Calculated properties

When LuAlSe3 (Pnma) (gap: HSE06, wavelength: 589, thickness: 500) is calculated with r²SCAN+rVV10 with independent particles and HSE06's gap, where absorption reaches 1 per μm (remark: 0.31 eV above the gap), the absorption onset (α = 1 μm⁻¹) is 3.30 eV.

We ran r²SCAN+rVV10 on MnNiSb2 (manganese nickel antimonide) (P-3m1, trigonal) and found that its largest atom-resolved magnetic moment is 3.80 Bohr magnetons, its magnetisation μ_0M is 0.00 T, its absolute value of the spin polarization at E_F is 0.0 % and its FM stabilisation energy against the most favourable competing order is -45 meV per magnetic atom.

We ran LDA on RbNaBr2 (P4/mmm) and found that its V/N is 32 Å³/atom.

We ran vdW-DF-cx on TlIn2Cl3 (thallium indium chloride) (Cmcm, orthorhombic) and found that its V/N is 28 Å³/atom.

We ran an estimate of Eu²⁺'s light (r²SCAN+U ΔSCF and a learned potential's force constants, scaled to measurement) on RbKS (rubidium potassium sulfide) (Pnma, orthorhombic) and found that its estimated Eu²⁺ 5d–4f emission energy is 2.35 eV.

We ran r²SCAN on HgBe2P2 (mercury beryllium phosphide) (P-3m1, trigonal) and found that its electronic DOS in a window of about ±0.2 eV centered on the Fermi energy is 0.206 states/eV per atom.

When WTeMo2O12 (Cm, monoclinic) ((001)-plane biaxial strain: -1%) is calculated with HSE06@PBE, the computed direct gap E_g,dir is 2.583 eV.

When Y2CBr (P63/mmc) is calculated with r²SCAN, the V/N is 21 Å³/atom.

We ran r²SCAN on BeMn2N2 (beryllium manganese nitride) (I4/mmm, tetragonal) and found that its FM stabilisation energy against the most favourable competing order is -565 meV per magnetic atom.

We ran our DFT code (PBEsol) on Al2O3: the α-Al2O3(0001) surface with 2 Cl and 2 H added, structure 2cbee4 and found that its energy difference ΔE with respect to the starting configuration is 0.43 eV.

When Pt(100)|MgO|NiO|MgO at −0.2% strain is calculated with VASP (PBE+U), the work function is 3.67 eV, the E_ord is 73.8 meV and the work of separation is 0.704 J m-2.

When TeS7Cl2 (Cm, monoclinic) is calculated with HSE, the computed bandgap energy is 2.9 eV.

We ran r²SCAN on NiCr2Se4 (nickel chromium selenide) (C2/m, monoclinic) and found that its V/N is 19 Å³/atom.

When Ti2NCl2 MXene is calculated with r²SCAN+rVV10, the computed bandgap energy is 0.0 eV.

When Cd2At2IO9(IO3) (P2_1, monoclinic) is calculated with r²SCAN, of the electrons alone, at long wavelengths, the linear birefringence is 0.044 and the RI is 2.141.

When PbThF6 (lead thorium fluoride) (C2, monoclinic) is calculated with r²SCAN+rVV10, the crystal density is 8.34 g/cm^3, the formation energy ΔE_cp relative to the most competing phases is -37 meV atom⁻¹ and the energy of cohesion is 5.65 eV atom⁻¹.

When RbNa2As (rubidium sodium arsenide) (Fm-3m, cubic) is calculated with r²SCAN (remark: without LO-TO splitting), the highest Γ-point phonon frequency is 151 cm-1.

We ran mBJ on KNaSbNbO6 (F-43m, cubic) ((110)-plane biaxial strain: +1.5%) and found that its computed direct gap E_g,dir is 2.849 eV.

We ran r²SCAN on Cs2Cu4ClF11 (Pnn2, orthorhombic) and found that its crystal density is 4.52 g/cm^3, its formation energy ΔE_cp relative to the most competing phases is 18 meV atom⁻¹ and its energy of cohesion is 3.58 eV atom⁻¹.

We ran the Bethe-Salpeter equation (on r²SCAN's bands) on Li3SbO3 (R3m) and found that its BSE binding energy of the lowest singlet exciton is 0.848 eV, its energy separation from S_1 to the first bright excitonic state is 0.000 meV, its total oscillator strength per unit volume of the lowest-energy bright exciton is 2.36 per nm³, its oscillator strength f of the lowest-energy bright exciton, maximized over light polarization is 7.1 per nm³ and its ΔE_ST is 803.8 meV.

We ran r²SCAN, from the Fermi surface on HfCoSn intermetallic (P-62m, hexagonal) and found that its mean plasma frequency is 2.09 eV.

When K2PdTe2 (potassium palladium telluride) (Immm, orthorhombic) is calculated with r²SCAN+rVV10, the crystal density is 4.30 g/cm^3, the formation energy ΔE_cp relative to the most competing phases is 29 meV atom⁻¹ and the energy of cohesion is 3.16 eV atom⁻¹.

When Sr2BiH (strontium bismuth hydride) (P4/nmm, tetragonal) is calculated with G0W0 with spin-orbit coupling, the computed bandgap energy is 1.2 eV.

We ran an optimally tuned hybrid (PBE-based) on ordered Sr0.2Ca0.8O (R-3m, rhombohedral) and found that its tuned short-range exact-exchange admixture is 27.9 % and its Wannier spread Ω of the orbital used for tuning is 1.25 Å².

When thallium indium disulfide-III (start: r²SCAN) is calculated with GW (G0W0@r²SCAN), the computed bandgap energy is 1.1 eV. In the lab, TlInS2 (C2/c) shows a band gap of 2.2 eV (indirect).

When SrSnO3 (Imma) is calculated with HSE06, on the structure from r²SCAN, the ε_∞ (HSE06) is 3.80.

We ran vdW-DF3-opt2 on RaBaF4 (radium barium fluoride) (R-3m, rhombohedral) and found that its ΔH_f is -4.0 eV atom⁻¹.

We ran r²SCAN+rVV10 on Mg(BF4)2 (magnesium tetrafluoroborate) (P-3m1, trigonal) and found that its V/N is 11 Å³/atom.

When VCr4GaGe2 (vanadium chromium gallium germanide) (I4/mcm, tetragonal) is calculated with r²SCAN, the crystal density is 6.84 g/cm^3, the energy of cohesion is 3.78 eV atom⁻¹ and the density of states at the Fermi level is 0.497 per eV per atom.

When Sr2CoN2 (strontium cobalt nitride) (I4/mmm, tetragonal) (double counting: following, kelvin: 600) is calculated with PBEsol+DMFT at 600 K, paramagnetic, the charge gap of the paramagnetic DMFT solution is 1.8 eV, the maximum persistent local magnetic moment along one axis in the paramagnetic state (DMFT) is 2.7 Bohr magnetons and the largest DMFT instantaneous local moment m_inst along the spin quantisation axis is 2.83 Bohr magnetons.

When an isolated sheet of Bi2InSbTe6 (Pm, monoclinic) (2 layers thick) is calculated with PBE+D3(BJ), the cleaving energy is 0.5 J m-2.

When Mn3ZnBi4 intermetallic (P6_3/mmc, hexagonal) is calculated with r²SCAN+rVV10, the crystal density is 9.44 g/cm^3, the energy of cohesion is 2.77 eV atom⁻¹ and the density of states at the Fermi level is 0.309 per eV per atom.